Within HSE06+D3(BJ), a Cl dopant on an O site (site 1 of 3) in V$_3$O$_7$ (space group Pmmn) (1 out of 28) (remark: doubtful) is found to have a calculated largest spacing between adjacent energy levels near the Fermi level of 1.643 eV. Within rVV10, a neutral O vacancy in SrPb2O2Cl2 (space group C2/m) (28-atom cell) is found to have a calculated largest spacing between adjacent energy levels near the Fermi level of 1.323 eV and a calculated electronic gap between occupied and empty levels of 0.941 eV. Within PBE0-1/3, a neutral F vacancy (6-fold site) in LaF2I (space group R-3m) (32-atom cell) (remark: doubtful) is found to have a calculated largest spacing between adjacent energy levels near the Fermi level of 2.767 eV. A Cd dopant on a Sb site (site 4 of 6) in BiInSb$_6$Te$_{12}$ (space group P1) (1 out of 12) was studied in HSE06+D3(BJ), where its calculated largest spacing between adjacent energy levels near the Fermi level equals 0.433 eV and its calculated electronic gap between occupied and empty levels equals 0.000 eV. Within rev-vdW-DF2, a neutral O vacancy (site 2 of 4) in Lu2Si2O7 (space group P41212) (44-atom cell) is found to have a calculated largest spacing between adjacent energy levels near the Fermi level of 2.892 eV and a calculated electronic gap between occupied and empty levels of 2.892 eV. In experiments on undoped Lu2Si2O7 (C2/m), the optical gap is 7.15 eV (10 K, exciton peak in synchrotron VUV luminescence excitation). A Cr dopant on a Sb site (3-fold site) in stibnite Sb$_2$S$_3$ (space group Pnma) (1 out of 16) was studied in r2SCANh, where its calculated largest spacing between adjacent energy levels near the Fermi level equals 1.661 eV, its calculated electronic gap between occupied and empty levels equals 1.661 eV, its net spin magnetization integrated over the cell equals 3 Bohr magnetons and its largest local magnetic moment (spin contribution) equals 2.931 Bohr magnetons. Measurements on undoped Sb2S3 (orthorhombic stibnite, Pnma) find a band gap of 1.7 eV (single crystal, optical absorption). Within SCAN0, Y substituting for Ti in TiO2-II (space group Pbcn) (1 in 8) (remark: doubtful: the moment doesn't fit the electron count, so bands are partly filled on this k-mesh) is found to have a calculated largest spacing between adjacent energy levels near the Fermi level of 3.583 eV, a calculated electronic gap between occupied and empty levels of 0.000 eV, a net spin magnetization integrated over the cell of 0.500 Bohr magnetons and a largest local magnetic moment (spin contribution) of 0.257 Bohr magnetons. In the lab, TiO2 (Pbcn) shows a band gap of 3.18 eV (powder, nanostructure, valence-loss EELS and UV-VIS diffuse reflectance). Within HSE06, a Hf dopant on a Ta site (site 2 of 2) in SrTa$_4$O$_{11}$ (space group P6$_3$22) (1 out of 8) is found to have a calculated largest spacing between adjacent energy levels near the Fermi level of 2.973 eV, a calculated electronic gap between occupied and empty levels of 1.919 eV, a net spin magnetization integrated over the cell of 1 Bohr magnetons and a largest local magnetic moment (spin contribution) of 0.442 Bohr magnetons. Within DSH, a Zn dopant on a Mg site in ordered Mg$_{0.5}$Cd$_{0.5}$S (space group P$\bar{4}$m2) (1 out of 8) is found to have a calculated largest spacing between adjacent energy levels near the Fermi level of 3.799 eV and a calculated electronic gap between occupied and empty levels of 3.799 eV. A neutral native O interstitial in O$_2$I (space group P2$_1$/c) (24-atom simulation cell) was studied in HSE06+D3(BJ), where its calculated largest spacing between adjacent energy levels near the Fermi level equals 2.745 eV and its calculated electronic gap between occupied and empty levels equals 2.745 eV. An In dopant on a Si site in stannite Cu$_2$HgSiTe$_4$ (1 out of 5) was studied in r2SCAN, where its calculated largest spacing between adjacent energy levels near the Fermi level equals 0.313 eV and its calculated electronic gap between occupied and empty levels equals 0.000 eV. Within HSE06, the neutral P vacancy (site 2 of 2) in beta-KP$_2$SbSe$_6$ (40-atom simulation cell) is found to have a calculated largest spacing between adjacent energy levels near the Fermi level of 1.330 eV, a calculated electronic gap between occupied and empty levels of 1.330 eV, a net spin magnetization integrated over the cell of 1 Bohr magnetons and a largest local magnetic moment (spin contribution) of 0.419 Bohr magnetons. Within r2SCAN+rVV10, a neutral Cl vacancy (site 2 of 3) in MoS2Cl3 (space group P21/c) (24-atom cell) is found to have a calculated largest spacing between adjacent energy levels near the Fermi level of 0.844 eV and a calculated electronic gap between occupied and empty levels of 0.844 eV. Within RS-DDH, FrRbMnF5 (space group Pmmm) is found to have a calculated largest spacing between adjacent energy levels near the Fermi level of 6.799 eV, a calculated electronic gap between occupied and empty levels of 6.799 eV and a largest local magnetic moment (spin contribution) of 3.764 Bohr magnetons. Within PBEsol, a neutral S vacancy (site 2 of 2) in HgGa2S2Se2 (space group P1) (35-atom cell) is found to have a calculated largest spacing between adjacent energy levels near the Fermi level of 1.319 eV and a calculated electronic gap between occupied and empty levels of 1.319 eV. A Si dopant on a P site (site 4 of 4) in B$_3$P$_2$Sb (space group P3m1) (1 out of 16) was studied in HSE06, where its calculated largest spacing between adjacent energy levels near the Fermi level equals 0.694 eV and its calculated electronic gap between occupied and empty levels equals 0.000 eV.